cesium iron plutonium selenide (CsFePuSe<sub>3</sub>) (Cmcm, no. 63); r2SCAN+rVV10; formation energy: -1.36 eV/atom
langasite-type Sr<sub>3</sub>Al<sub>3</sub>TaSi<sub>2</sub>O<sub>14</sub>, n-type conduction; HSE06 + spin-orbit coupling; Seebeck coefficient at 900 K (doping 1e+18 per cm³): -786 μV/K; Seebeck coefficient at 900 K (doping 1e+19 per cm³): -588 μV/K; Seebeck coefficient at 900 K (doping 1e+20 per cm³): -389 μV/K; Seebeck coefficient at 900 K (doping 1e+21 per cm³): -184 μV/K
Mg5InGa (P4/mmm); r²SCAN; volume: 22.4 Å³/atom
Co<sub>2</sub>Al<sub>5</sub> intermetallic (P6<sub>3</sub>/mmc, no. 194); r2SCAN+D3; magnetic moment: 0.00 μB/atom
yttrium platinum oxide (Y<sub>6</sub>PtO<sub>12</sub>) (R-3, no. 148), at 300 K; r²SCAN; frequency below which heat is carried in 100 nm grains (50%): 73 cm-1; frequency below which heat is carried in 100 nm grains (90%): 223 cm-1
scandium iridium indium silicide (Sc<sub>2</sub>Ir<sub>5</sub>InSi<sub>2</sub>) (P4/mbm, no. 127), Mössbauer hyperfine parameters of 193Ir; r²SCAN; mean isomer shift against Ir metal: -0.23 mm/s
Cd<sub>2</sub>OS (Cm, no. 8); r²SCAN (remark: without LO-TO splitting); highest zone-center phonon: 442 cm-1
barium lanthanum indium oxide (Ba<sub>6</sub>La<sub>2</sub>In<sub>4</sub>O<sub>15</sub>) (Cc, no. 9); r²SCAN; electronic permittivity: 4.08; lowest optical vibration at Γ: 33 cm⁻¹; highest vibration at Γ, with the longitudinal shift: 649 cm⁻¹
Sr<sub>2</sub>Zn<sub>2</sub>Sb<sub>2</sub>O(10-11) (P6<sub>3</sub>/mmc, no. 194), top layer a half-occupied layer of SrZn<sub>2</sub>, then O; r²SCAN; tensile surface stress averaged over directions: -0.2 N/m
tantalum copper germanide (Ta<sub>4</sub>CuGe) (P4/mcc, no. 124); r²SCAN; unscreened plasma energy of free electrons: 3.22 eV; least unscreened plasma energy over polarisations: 2.57 eV; lowest plasmon: 19.53 eV; sunlight absorbed by an opaque piece: 45 %; daylight through a 10 nm film: 18 %; width of hyperbolic range: 0.00 eV
MgMnP<sub>2</sub>O<sub>7</sub> (P2<sub>1</sub>/c, no. 14); r2SCAN+U; distance to the next valence band of its spin: 0.16 eV
Rb<sub>2</sub>MgClBr<sub>3</sub>(100) (Immm, no. 71), 5.0 Å film; HSE12+SOC (remark: doubtful: it includes the strain energy of another functional's geometry); surface energy: 0.14 J/m2
LaRhPF (P4/nmm); r²SCAN; electrons per atom (filled shells, P 3p): 3.5; band centre from the Fermi level (filled shells, P 3p): -4.50 eV; electrons per atom (filled shells, F 2p): 5.5; band centre from the Fermi level (filled shells, F 2p): -7.39 eV
FeRh2Al8 (Immm); MACE-MPA-0 (machine-learned potential) (remark: not the ground state); shear modulus (Hill average): 57.93 GPa; Young's modulus (Hill average): 151.7 GPa; Poisson's ratio (Hill average): 0.309; longitudinal speed of sound in a polycrystal: 6.503 km/s; transverse speed of sound in a polycrystal: 3.417 km/s; elastic Debye temperature: 466.2 K
C10H10V (P21/c); r2SCAN+rVV10 shifted to the HSE06 gap; onset of direct absorption at 1 per μm: 3.91 eV; calculated onset above band gap: 0.11 eV; onset of direct absorption at 10 per μm: 5.65 eV; direct absorption at 589 nm: 0.00 per μm; efficiency of an ideal solar cell 0.5 μm thick by direct absorption: 0.1 %
melt-quenched amorphous Ge<sub>2</sub>Sb<sub>2</sub>TeSe<sub>4</sub>; r2SCAN+rVV10 (remark: a learned potential made the glass); density: 5.03 g/cm³
TaCuGaAl intermetallic (Pmmm, no. 47); r²SCAN; resistivity times mean free path along worst axis: 17.3 ×10⁻¹⁶ Ω m²
La3Fe2Pd2Ge4 (Immm); r²SCAN; field gradient Vzz (Fe): 0.72 ×10²¹ V/m²; field gradient's asymmetry (Fe): 0.27; field gradient Vzz (Pd): 18.4 ×10²¹ V/m²; field gradient's asymmetry (Pd): 0.02; quadrupole coupling size (Pd): 293 MHz; highest NQR line (Pd): 88.0 MHz
NiAs-type NbS (P63/mmc); MS2; volume: 15.7 Å³/atom [lab value: volume 15.42 Å³/atom (diffraction)]
sodium indium chromium oxide (Na<sub>3</sub>InCr<sub>2</sub>O<sub>6</sub>) (C2/m, no. 12); r2SCAN+U shifted to the HSE06 gap; onset of direct absorption at 1 per μm: 4.88 eV; calculated onset above band gap: 0.29 eV; onset of direct absorption at 10 per μm: 5.29 eV; direct absorption at 589 nm: 0.00 per μm; efficiency of an ideal solar cell 0.5 μm thick by direct absorption: 0.0 %
yttrium tin bismuth nitride (Y<sub>4</sub>SnBiN) (Cmcm, no. 63); r2SCAN+rVV10; electrons per atom (filled shells, Bi 6s): 1.6; band centre from the Fermi level (filled shells, Bi 6s): -11.72 eV; electrons per atom (filled shells, Bi 6p): 3.8; band centre from the Fermi level (filled shells, Bi 6p): -3.27 eV; electrons per atom (filled shells, N 2p): 4.1; band centre from the Fermi level (filled shells, N 2p): -4.01 eV
rubidium tantalum sulfide (Rb<sub>2</sub>Ta<sub>3</sub>S<sub>6</sub>) (Cmc2<sub>1</sub>, no. 36); HSE06; calculated band gap: 0.00 eV
Ca<sub>2</sub>Te<sub>3</sub>O<sub>8</sub> (P-1, no. 2); r²SCAN; mean Bader charge (Ca): 1.65 e; mean Bader charge (Te): 2.31 e; mean Bader charge (O): -1.28 e
Sr16V12O39 (P1); r2SCAN+U; magnetisation: 0.028 T